DFT results

Ni3IrSb8 in P2/m, no. 10
functional: r2SCAN meta-GGA
resistivity times mean free path along worst axis: 37.5 ×10⁻¹⁶ Ω m²

YPt2Au3 in Imm2
functional: r2SCAN meta-GGA
shear modulus: 52 GPa
Young's modulus: 140 GPa

Pd15InSn4 in P4/mmm, no. 123
functional: r2SCAN meta-GGA
plasma frequency: 2.96 eV
rms Fermi velocity: 3.32 ×10⁵ m/s
resistivity times mean free path: 21.7 ×10⁻¹⁶ Ω m²
lowest plasma frequency: 2.50 eV
highest plasma frequency: 3.17 eV
resistivity times mean free path along best axis: 19.7 ×10⁻¹⁶ Ω m²

LiMnPaO5 in C2/c
functional: HSE06 hybrid DFT
calculated band gap: 3.29 eV

HfTi4VN6 in P3m1, no. 156
functional: PET-OMat-S (machine-learned potential)
elastic constant C44: 174.6 GPa
Poisson's ratio (Hill average): 0.261
longitudinal speed of sound in a polycrystal: 8.036 km/s
transverse speed of sound in a polycrystal: 4.569 km/s
elastic Debye temperature: 705.9 K

NiC4N6 (nickel dicyanamide) in P4_2/mnm, no. 136
functional: r2SCAN meta-GGA
calculated least direct gap: 2.37 eV

Yb3Pt4 in R-3, no. 148
functional: r2SCAN meta-GGA
largest spin moment within a sphere: 0.51 μB
measured: ordered moment = 0.81 μB (for Yb, unsaturated, as the Néel temperature is 2.4 K, at 1.4 K, by neutron diffraction, on a powder)

Na2HPO3·5H2O in Pmn2_1, no. 31
functional: r2SCAN+rVV10
hole density of states mass: 19 m_e
effective density of valence states at 300 K: 2e+21 per cm³
distance to the next valence band: 0.00 eV

La3Rh2Ga9 in Immm, no. 71
functional: r2SCAN meta-GGA
interband ε2 (3 eV): 15
interband ε2 (5 eV): 10

Sn2O3 (tin sesquioxide) in R-3, no. 148
functional: r2SCAN and r2SCAN+rVV10
highest polar longitudinal frequency: 659 cm-1

Pd7AgSe2 in I4/mmm, no. 139
functional: r2SCAN meta-GGA
colour CIELAB (L*): 81
colour CIELAB (a*): 0.00
colour CIELAB (b*): 3
colour CIELAB (C*): 3

Cu2PtGa in F-43m
functional: r2SCAN meta-GGA
electrons per atom (filled shells, Ga 4p): 2.6
band centre from the Fermi level (filled shells, Ga 4p): -4.38 eV

C17H15NO3 in P-1, no. 2
functional: r2SCAN+rVV10
energy of formation: -0.15 eV/atom

Rb2CaYbSb2 in P-4m2, no. 115
functional: r2SCAN+rVV10
mean Bader charge (Rb): 0.73 e
mean Bader charge (Ca): 1.36 e
mean Bader charge (Yb): 1.26 e
mean Bader charge (Sb): -2.04 e

CdZnSe2 in R3m, no. 160, Va_Se, 3a site (0, 0, 0.62), most favorable growth conditions for the defect
functional: r2SCAN+rVV10 with HSE06 band edges
formation energy with Fermi level in mid gap: 0.75 eV

WZ aluminum arsenide, -3.6% axial strain in the [0001] direction
functional: HSE06 hybrid DFT
calculated smallest direct gap: 2.041 eV
measured: unstrained AlAs (zincblende, F-43m): smallest direct gap = 3.0 eV

Bi2P4O13 in C2/c, no. 15, N_O, Wyckoff 4e, x = 0, y = 0.27, z = 0.25
functional: r2SCAN with HSE06 band edges
unpaired electrons (charge +1): 2
unpaired electrons (charge 0): 1
unpaired electrons (charge -1): 0.00

AlSi3C3N in R3m, no. 160
functional: r2SCAN meta-GGA
bulk modulus: 222 GPa

La2TaNb(PO4)4(SO4)2 in P1, no. 1
functional: HSE06 hybrid DFT
calculated least direct gap: 4.22 eV
calculated band gap with spin-orbit coupling: 4.21 eV
density: 3.46 g/cm³
energy above competing phases: 58 meV/atom

InAlGa2Se6 in Cm, no. 8
functional: DFT (PBEsol)
remark: without LO-TO splitting
top optical phonon: 307 cm-1

Sr2BN2F in Pnma, no. 62, O_F, at the chemical potential limit most favorable to the defect
functional: r2SCAN with HSE06 band edges
remark: further charges may be stable
formation energy with Fermi level in mid gap: 0.79 eV

LaCuO3 in Ama2, no. 40
functional: r2SCAN meta-GGA
electron density of states mass: 6.3 m_e
effective density of conduction states at 300 K: 3.9e+20 per cm³
distance to the next conduction band: 0.00 eV
hole mass: 5.9 m_e
hole density of states mass: 8.1 m_e
effective density of valence states at 300 K: 5.8e+20 per cm³

HfMnP in Pnma, no. 62
functional: r2SCAN meta-GGA
states at the Fermi level per eV per atom of its element (Hf 5d): 0.23
states at the Fermi level per eV per atom of its element (Mn 3d): 0.32
states at the Fermi level per eV per atom of its element (P 3p): 0.034

La12Ru6Bi in Im-3, no. 204
functional: r2SCAN meta-GGA
plasma frequency: 2.00 eV
rms Fermi velocity: 2.08 ×10⁵ m/s
resistivity times mean free path: 28.5 ×10⁻¹⁶ Ω m²